Computed values

According to r²SCAN+rVV10, monoclinic K3BSe3 [P21/m] has a density of 2.98 g/cm³, an energy above competing phases of 14 meV/atom and a cohesive energy of 3.52 eV/atom.
At the r²SCAN+D4 level, monoclinic PH5F4 [Cm] shows a net moment of 0.00 μB/atom.
According to hybrid DFT (HSE06), SrLuAlO4 [C2/m] has a calculated least direct gap of 5.64 eV.
At the DFT (r2SCAN) level, monoclinic AuPd2Mg3H3 [P2/m] shows a density of 7.34 g/cm³, an energy above competing phases of 43 meV/atom, a cohesive energy of 3.05 eV/atom and a states at Fermi level of 0.19 per eV per atom.
At the DFT (r2SCAN) level, tetragonal TaCoCsTe4 [I-4] shows a density of 5.47 g/cm³, an energy above competing phases of 46 meV/atom and a cohesive energy of 3.75 eV/atom.
According to r²SCAN+rVV10, orthorhombic AgLiCs2Po2 [Pmma] has a volume of 39.1 Å³/atom.
According to DFT (r2SCAN), trigonal YSrLiF6 [P3] has a calculated band gap of 8.66 eV.
According to DFT-LDA, tetragonal Ru2GeTi [P4/mmm] (remark: doubtful) has a density of states within about 0.2 eV of the Fermi level of 0.283 states/eV per atom.
At the GW (G0W0 from PBE) level, carobbiite (potassium fluoride) (pressurized to 6 GPa) shows a calculated smallest direct gap of 10.57 eV. As measured, KF (rocksalt, Fm-3m) at ambient pressure has a band gap of 10.7 eV.
At the hybrid DFT (HSE06) level, trigonal Nb2Mg4O9 [P-3c1] (remark: without LO-TO splitting) shows a top optical phonon of 825 cm-1.
At the DFT (r2SCAN) level, interstitial O in Hf5Ge3Si [Pnma] shows a binding energy of one added O atom of 3.19 eV, a volume that one added O atom takes up of 7.7 Å³ and a change of the cell's net moment with one O atom added of 0.00 μB.
According to DFT (r2SCAN), monoclinic Zn6Cd4Ba5O15 [C2/m] has a calculated band gap of 1.37 eV.
According to r²SCAN+rVV10, rhombohedral potassium trifluorostannate(II) (KSnF3) [R3c] has an energy of formation of -2.70 eV/atom.
According to DFT (r2SCAN), orthorhombic PbNi2Nd4Sb3 [Amm2] has a volume of 27.1 Å³/atom.
At the DFT (r2SCAN) level, orthorhombic Cd4Ir2Ba13 [Immm] shows a density of 4.65 g/cm³, a cohesive energy of 2.52 eV/atom and a states at Fermi level of 0.78 per eV per atom.
According to DFT (PBE), tetragonal Bi4AgPd [P4/mmm] has a volume of 26.4 Å³/atom.
At the the Wannier-Mott model (on r²SCAN's masses and permittivity) level, orthorhombic TlH2SCl [Pmma] shows a radius of the exciton by the Wannier-Mott model of 9.4 Å and a binding energy of the exciton by the Wannier-Mott model of 0.218 eV.
At the AFQMC on cohesion (against r²SCAN) level, rhombohedral BaMg2As2O8 [R-3] shows a correction by AFQMC to the cohesive energy of 0.00 eV per atom.
According to PW91, LaIrSi3 [I4mm] (+1% biaxial strain in the (001) plane) has a density of states within about 0.2 eV of the Fermi level of 0.337 states/eV per atom, an energy relative to the unstrained cell of 2.484 meV/atom and a mean in-plane stress, positive in tension of 2.021 GPa.
At the r²SCAN+rVV10 level, cubic Li6NBr3 [Fm-3m] shows a volume of 17.7 Å³/atom. Experiment gives Li6NBr3 (Fm-3m) a volume of 17.59 Å³/atom (diffraction).
At the DFT (r2SCAN) level, cubic TcNb [Fd-3m] shows an energy of formation of -0.16 eV/atom.
At the optB88-vdW level, cubic SnAgNi2 [Fm-3m] (+2.4% (111) biaxial strain) shows a density of states at the Fermi level of 0.602 states/eV per atom and a mean Fermi velocity of 5.988 10⁵ m/s.
At the DFT (r2SCAN) level, Th3OsAs2 [P4/nmm] shows a net moment of 0.00 μB/atom.
According to PET-OMAD-S (machine-learned potential), tetragonal CdMgO2 [P4/mmm] has a volume of 11.6 Å³/atom.